Computed values

* hexagonal Pt3Mo (P63/mmc): MEAM (force field) volume per atom 14.8 A^3/atom
* zinc blende boron phosphide: DFT (r2SCAN) volume per atom 11.7 A^3/atom; vs experiment: volume = 11.77 Å³/atom (diffraction)
* orthorhombic Ni3Ti (Pmmn), P = 15 GPa: PET-MAD-S 1.6 (machine-learned potential) volume per atom 10.7 A^3/atom; vs experiment: Ni3Ti (P63/mmc) at ambient pressure: volume = 11.67 Å³/atom (diffraction)
* monoclinic AlAgSTe (C2), I212121-type ordering: DFT (r2SCAN) volume per atom 25.6 A^3/atom
* KMnVF6 (P312), -1% biaxial strain in the (0001) plane: DFT-PBEsol volume per atom 15.8 A^3/atom
* triclinic WTi3N6 (P-1): DFT (r2SCAN) volume per atom 13.5 A^3/atom
* rock-salt ZrN (Fm-3m): DFT-PBEsol volume per atom 11.8 A^3/atom; vs experiment: volume = 11.99 Å³/atom (diffraction)
* tetragonal Bi5GaBa2 (I4mm): r2SCAN+rVV10 volume per atom 35.1 A^3/atom
* monoclinic ordered Cd0.75Zn0.25Se (C2/m): DFT (r2SCAN) volume per atom 22.2 A^3/atom
* rhombohedral CoFe7 (R-3m): SevenNet-0 (machine-learned potential) volume per atom 11.5 A^3/atom
* infinite-layer NiLaO2: PBEsol+U volume per atom 12.7 A^3/atom
* NiIr2Zn (Cm): DFT (r2SCAN) volume per atom 13.2 A^3/atom
* orthorhombic Mg2BaO3 (Immm): DFT-PBEsol volume per atom 13.2 A^3/atom
* Ge4Se9 (Pca21): r2SCAN+D4 volume per atom 29.7 A^3/atom; vs experiment: volume = 28.94 Å³/atom (291 K, diffraction)
* tetragonal In6P2As3Sb (P-4m2): PET-OMAD-S+D3(BJ) (machine-learned potential) volume per atom 27.3 A^3/atom
* LaHfNO2 (Pmma), at 5 GPa: MACE-MPA-0+D3(BJ) (machine-learned potential) volume per atom 13.5 A^3/atom
* Ag2CdGeS2Se2 (Fmm2): DFT (r2SCAN) volume per atom 24.7 A^3/atom
* BaY2O4 (Fd-3m), +1.5% biaxial strain in the (110) plane: DFT (r2SCAN) volume per atom 17.9 A^3/atom
* orthorhombic IrMn2O6 (Pnnm): r2SCAN+U volume per atom 10.0 A^3/atom
* orthorhombic Ta3Ti3B4 (Amm2): DFT (r2SCAN) volume per atom 12.1 A^3/atom
* trigonal SnCa2S3 (P-3m1): DFT-PBEsol volume per atom 23.1 A^3/atom
* monoclinic SiTeS (C2/m): hybrid DFT (HSE06) volume per atom 38.3 A^3/atom
* orthorhombic AlAu8Ti2 (Immm): DFT (r2SCAN) volume per atom 17.2 A^3/atom
* monoclinic MgCuKS2 (P2/c): DFT (r2SCAN) volume per atom 23.6 A^3/atom